When Cs2Sb3O13P3 in P-1 (at 300 K) is calculated with r2SCAN, the upper cut-off frequency enclosing 50% of the integrated spectral thermal conductivity κ(ω) is 26 1/cm and the upper cut-off frequency enclosing 90% of the integrated spectral thermal conductivity κ(ω) is 228 1/cm. When Au2RhCa6 in P-62m is calculated with r2SCAN, the unscreened free-carrier plasma energy ħω_p is 2.54 eV, the smallest eigenvalue of the unscreened plasma frequency tensor is 2.38 eV, the lowest volume plasmon energy E_p is 3.38 eV, the width of the transparency window above the plasmon is 0.00 eV, the −ε_1/ε_2 at 633 nm is 0.64 and the α_s (opaque sample) is 38 %. We ran r2SCAN on Ru2VTi in Fm-3m and found that its Im ε_inter at ħω = 3 eV is 31 and its Im ε_inter at ħω = 5 eV is 14. When CuPd2Mg in Fm-3m is calculated with r2SCAN, the incompressibility is 137 GPa. We ran r2SCAN with HSE06 band edges on Li on Sr's site in BaSr3O4 in Cmmm (site 4f at 0.25 0.25 0.5) and found that its zero-phonon line (ZPL) for electron capture at q = 0 is 3.45 eV, its lattice reorganization energy λ (e⁻ capture, initial q = 0) is 0.80 eV, its mean phonon energy E_ph for capture of an electron by the 0 charge state is 37 meV, its Huang–Rhys factor S (lower bound, electron capture, q = 0) is 21.4, its classical electron capture barrier ΔE_b (initial charge 0) is 2.20 eV and its vertical emission energy for radiative electron capture by the 0 state is 2.65 eV. We ran r2SCAN on the (01-12) face of GaMgLi2 in R-3m and found that its workfunction is 2.83 eV. When PtBa5Se4 in I4/mmm is calculated with r2SCAN with spin–orbit coupling (remark: The undoped crystal's own electrons and holes change the coefficient by 10 μV/K or more up to 10¹⁸ per cm³ at 900 K, and the second set's often at heavier doping and lower temperature too. Those values hang on the gap, and on giving electrons and holes the same relaxation time. r2SCAN usually makes a gap too narrow), the thermopower of the undoped material at 900 K assuming DOS-proportional scattering is -815 μV/K. When the 193Ir Mössbauer spectrum of Al9Ir3Y2 in Cmcm is calculated with r2SCAN, the mean IS (vs. metallic Ir) is 0.41 mm/s. When RuMn2V3 in P4/mmm is calculated with r2SCAN, the Im ε_inter at ħω = 3 eV is 24 and the Im ε_inter at ħω = 5 eV is 11. When Ti4Ag3 in I4/mmm is calculated with r2SCAN, the R(450 nm) is 64 %, the R(550 nm) is 62 %, the R(633 nm) is 61 % and the R(650 nm) is 62 %. We ran r2SCAN on TaSi2 in Cmcm and found that its volume is 14.9 Å³/atom. When TaSi2 (P6422) is measured, the volume is 14.47 Å³/atom (diffraction). When Bi6La5Sr in C2/m is calculated with r2SCAN+rVV10, the elastic constant C46 is 17.6 GPa. We ran HSE06 on pyroxene LiGe2VO6 and found that its maximum magnitude of the atomic-sphere moment μ(V) is 1.50 μB. Experiment gives it an ordered moment of 1.14 μB (for V, roughly, by neutron diffraction). When CoRh2Ir9 in P4/mmm is calculated with r2SCAN, the elastic constant C11 is 557 GPa, the elastic constant C12 is 237 GPa, the elastic constant C13 is 234 GPa, the elastic constant C33 is 556 GPa, the elastic constant C44 is 246 GPa and the elastic constant C66 is 247 GPa. We ran r2SCAN on the (101) face of gamma-Rh2SrAs2 (As termination above Rh) and found that its surface formation energy is 0.87 J/m². We ran r2SCAN on AgAu6 in P4/mmm and found that its cell parameter a is 4.022 Å and its lattice constant c is 8.135 Å. We ran HSE06 on WMn2Ga in Fm-3m and found that its lowest q = 0 optical phonon frequency ν_opt (minus sign if imaginary) is 148.6 1/cm. When MoGeO2 in R-3m (-3% uniaxial strain along [11-20]) is calculated with HSE12s, the D(E) averaged from about 0.2 eV below to about 0.2 eV above E_F is 0.281 states/eV per atom, the avg. Fermi velocity v_F is 6.769 10⁵ m/s and the σ (uniaxial, tension positive) is -5.960 GPa. We ran HSE06 with spin–orbit coupling on n-type conduction in ScAgBaS3 in P2_1/m and found that its peak relaxation-time-normalized power factor at 300 K is 4.6 ×10¹⁰ W/(m K² s), its peak relaxation-time-normalized power factor at 600 K is 12 ×10¹⁰ W/(m K² s) and its peak relaxation-time-normalized power factor at 900 K is 18 ×10¹⁰ W/(m K² s). When PbIn9Zr4Mg2 in Cm (middle pair) is calculated with MS0 (remark: doubtful: it includes the strain energy of another functional's geometry), the pair interaction energy (negative = attractive) is -0.074 eV. When the complex formed by indium on the zinc site and a vacancy on the zinc sublattice in zinc-blende ZnSe is calculated with HSE06 (remark: the host may rearrange around In_Zn–v_Zn(+1); the host may rearrange around v_Zn(+1)), the complex binding energy (p-type limit, E_F = E_v, positive means attraction) is 0.22 eV. When Ni2MnNb in I4/mmm (spins parallel) is calculated with r2SCAN, the D(E) averaged from about 0.4 eV below to about 0.4 eV above E_F is 0.661 states/eV per atom, the spin polarization around the Fermi energy is -48.24 % and the largest atomic spin magnetic moment is 2.982 μB. We ran r2SCAN on Fe2TiZr in P4/mmm and found that its Zr-site V_zz is -2.36 ×10²¹ V/m², its EFG asymmetry parameter η at the Zr site is 0.00, its magnitude of the Zr quadrupole coupling constant is 10.0 MHz, its highest zero-field quadrupole resonance frequency of the Zr nuclei is 3.01 MHz, its Ti-site V_zz is 0.25 ×10²¹ V/m² and its EFG asymmetry parameter η at the Ti site is 0.00. When ReSc6O12 in R-3 is calculated with r2SCAN, the Re-projected spin moment magnitude from a calculation with spin-orbit coupling is 0.40 μB.